| formula | symmetry | case | method | remark | atomic volume [Å³ per atom] | experiment |
|---|---|---|---|---|---|---|
| RbAlSbH | No. 156 | - | r2SCAN0 | - | 26.5 | - |
| RbGaTe2 | No. 140 | - | r2SCAN+rVV10 | - | 33.5 | - |
| NbI5 | P-1 | - | BLYP | it relaxed far from the starting structure | 185.4 | volume 37.95 Å³/atom (diffraction) |
| HfCu2 | No. 139 | - | r2SCAN | - | 14.8 | - |
| Tl2YInCl6 | No. 146 | - | r2SCAN+rVV10 | - | 30.4 | - |
| W5O11(PO4)2 | P21 | - | r2SCAN+U | - | 13.8 | volume 13.65 Å³/atom (diffraction) |
| Ga5Al2As4Sb3 | No. 160 | -1% biaxial strain in the (10-10) plane | r2SCAN | - | 25.1 | - |
| delafossite ScCuO2 | R-3m | +1.5% biaxial strain in the (11-20) plane | PET-MAD-S 1.6 (machine-learned potential) | - | 12.9 | unstrained ScCuO2 (R-3m): volume 12.75 Å³/atom (diffraction) |
| Na3MoO4Cl | P4/nmm | - | r2SCAN | - | 16.4 | volume 16.66 Å³/atom (296 K, diffraction) |
| Hf5CrN6 | No. 12 | - | PBEsol | not the ground state | 11.0 | - |
| Zr3Pt2NiGa3 | No. 189 | - | PET-OMat-S (machine-learned potential) | - | 17.2 | - |
| Sc2Pt2Al | No. 15 | - | r2SCAN | - | 18.3 | - |
| Sc4HfTiIr6 | C2/m | +1% biaxial strain in the (100) plane | r2SCAN | - | 16.7 | - |
| Y2TiS5 | No. 55 | - | rev-vdW-DF2 | - | 19.6 | - |
| Ca4GeTeSe4 | No. 87 | - | PBEsol | - | 25.8 | - |
| FeSi5 | I4/mcm | -3% biaxial strain in the (001) plane | CHGNet 0.3.0 (machine-learned potential) | - | 12.9 | - |
| Mg3Cd2ZnTe6 | No. 115 | +1.5% uniaxial strain along [001] | PET-OMAD-S (machine-learned potential) | - | 32.8 | - |
| Tb2Mg3Ni2 | No. 65 | - | r2SCAN | - | 21.4 | volume 22.04 Å³/atom (295 K, diffraction) |
| trirutile ZnSb2O6 | - | - | r2SCAN+rVV10 | - | 11.2 | volume 11.19 Å³/atom (diffraction) |
| K2BaMnFe2O6 | No. 122 | - | r2SCAN+U | - | 16.1 | - |
| Co3AgAl4 | Im-3m | - | r2SCAN | doubtful | 12.6 | - |
| Pd2IrTe2 | No. 72 | - | r2SCAN | - | 19.7 | - |
| Pd6Pt2Ge | No. 2 | - | r2SCAN | - | 14.9 | - |
| Sc4CNS2 | No. 10 | - | r2SCAN | - | 14.7 | - |